DFT results

When Ir5Co (C2/m) (120-degree spiral spin configuration) is calculated with rev-vdW-DF2, the D(E) averaged from about 0.4 eV below to about 0.4 eV above E_F is 1.245 states/eV per atom, the maximum spin magnetic moment on a single atom is 0.127 μ_B and the energy relative to the state initialized with parallel spins is 25.14 meV per Co atom. When MgTi2O4 (P1) is calculated with r2SCAN+U shifted to the HSE06 gap, the principal refractive index at 589 nm (axis nearly normal to the ab plane) is 2.27, the index of refraction at 589 nm for light polarized almost perpendicular to the ac-plane is 2.58 and the RI at 589 nm (vibration direction 5° from a) is 2.62. We ran r²SCAN on Ti2Fe4Al3 (P-3m1) and found that its N_3d(E_F) of Ti in states/(eV·Ti atom) is 0.15, its N_3d(E_F) of Fe in states/(eV·Fe atom) is 0.24 and its N_3p(E_F) of Al in states/(eV·Al atom) is 0.058. When Ca2BiMnO6 (P21/m) is calculated with r2SCAN+U, the splitting between the top valence band and the next same-spin band is 0.21 eV. We ran HSE06 on In2GaP2As (Cm) and found that its mean atomic volume is 25 Å³/atom. Measurements on unstrained Bi2Te2S (R-3m) find a band gap of 0.22 eV (polycrystal, from the Seebeck coefficient against temperature). We ran r2SCAN+D3(BJ) on tetradymite (Bi2Te2S) (R-3m) (strained +2.25% in shear between [1-100] and [0001]) and found that its theoretical minimum direct band gap is 0.579 eV. When a neutral iridium-site vacancy (V_Ir) in Y2Ir3Zn (R-3m) (supercell size: 24 atoms, reference: pure elements) is calculated with r2SCAN-L (remark: doubtful: it includes the strain energy of another functional's geometry), the formation energy is 2.1 eV. When Ga7Te10 (R32) (absolute temperature 300 K) is calculated with r2SCAN+rVV10, the upper cut-off frequency enclosing 50% of the integrated spectral thermal conductivity κ(ω) is 16 1/cm and the upper cut-off frequency enclosing 90% of the integrated spectral thermal conductivity κ(ω) is 51 1/cm. We ran r²SCAN on Rh2Ga3 (P-3m1) and found that its ⟨ε_2^inter⟩ (800–2500 nm) is 21. When free holes in defect chalcopyrite cadmium gallium sulfide (I-4) is calculated with HSE06 + spin-orbit coupling, the thermoelectric power (TEP) at 600 K with doping of 1e+18 per cubic centimetre is 751 μV/K, the thermoelectric power (TEP) at 600 K with doping of 1e+19 per cubic centimetre is 553 μV/K, the thermoelectric power (TEP) at 600 K with doping of 1e+20 per cubic centimetre is 356 μV/K and the thermoelectric power (TEP) at 600 K with doping of 1e+21 per cubic centimetre is 171 μV/K. When Y2Al (Pnma) is calculated with r²SCAN, the Re ε_r at 633 nm wavelength is -1.1 and the imaginary permittivity ε″ at 633 nm is 18. We ran r²SCAN on Mn3PdAl4 (Pmmm) and found that its shear modulus μ is 69.3 GPa, its Young's modulus (Y) is 171 GPa, its Poisson's ratio (μ) is 0.24, its calculated density is 5.64 g/cm^3, its bulk modulus (K) is 106 GPa and its universal anisotropy factor A_U is 1.7.